Calculated properties

orthorhombic CoNaF3 (Pnma, #62)
functional: r²SCAN+U
formation energy: -2.63 eV/atom

tetragonal Au2Li (I4/mmm, #139)
functional: r2SCAN meta-GGA
formation energy: -0.38 eV/atom

rhombohedral Ge2C3 (R3m, #160), ultrathin sheet, 1-layer
functional: SevenNet-l3i5 (machine-learned potential)
remark: doubtful: it includes the strain energy of another functional's geometry
formation energy: 0.86 eV/atom

rhombohedral gallium sesquisulfide (R-3m, #166)
functional: r²SCAN+D4
formation energy: -0.67 eV/atom
observed: Ga2S3 (Cc): formation enthalpy = -516.3 kJ/mol (298 K)

cubic Mg2ScY (Fm-3m, #225)
functional: r2SCAN meta-GGA
formation energy: -0.07 eV/atom

tetragonal Pb2Si3Ge5 (I-4m2, #119)
functional: MACE-MPA-0 (machine-learned potential)
formation energy: 0.18 eV/atom

tetragonal SnZn4KAs2 (P4/mmm, #123)
functional: DFT (PBEsol)
formation energy: -0.18 eV/atom

monoclinic MoTaO4 (Pm, #6)
functional: rSCAN
remark: doubtful: it includes the strain energy of another functional's geometry
formation energy: -2.27 eV/atom

rhombohedral ULiCl6 (R-3, #148)
functional: r²SCAN+rVV10
formation energy: -2.04 eV/atom

hexagonal NbBiSe2 (P-6m2, #187)
functional: r²SCAN+rVV10
formation energy: -0.75 eV/atom

tetragonal CuAgTl2I4 (I-42m, #121)
functional: r2SCAN meta-GGA
formation energy: -0.49 eV/atom

tetragonal RuFeSr2O4 (I4/mmm, #139)
functional: r2SCAN meta-GGA
formation energy: -2.05 eV/atom

calcite-type indium orthoborate
functional: B3LYP
formation energy: -2.23 eV/atom

orthorhombic aluminum oxide chloride (Pmmn, #59)
functional: r2SCAN meta-GGA
formation energy: -2.64 eV/atom
observed: formation enthalpy = -794.8 kJ/mol (powder, 298 K, solution calorimetry)

tetragonal RuAlO4 (I41md, #109)
functional: HSE06 hybrid DFT
formation energy: -1.82 eV/atom

tetragonal VCu2KS4 (P-42m, #111)
functional: DFT (PBE)
formation energy: -0.81 eV/atom

cubic SnHfOs2 (Fm-3m, #225)
functional: DFT (PBE)
formation energy: -0.22 eV/atom

hexagonal BeScB (P-6m2, #187)
functional: r²SCAN+rVV10
formation energy: -0.37 eV/atom

monoclinic cadmium metaarsenate (C2/m, #12)
functional: r²SCAN+rVV10
formation energy: -1.27 eV/atom

orthorhombic CuIrNb2 (Pmm2, #25)
functional: r²SCAN+D3(BJ)-ATM
formation energy: -0.25 eV/atom

A15 trivanadium silicide
functional: BLYP
formation energy: -0.31 eV/atom
observed: formation enthalpy = -37 kcal/mol (A15, 298 K)

tetragonal CuKS (P4/nmm, #129)
functional: r²SCAN+rVV10
formation energy: -0.76 eV/atom

hexagonal RuZrSb (P-62m, #189)
functional: r2SCAN meta-GGA
formation energy: -0.61 eV/atom

monoclinic CrBeNaF5 (C2/c, #15)
functional: r²SCAN+U
formation energy: -3.09 eV/atom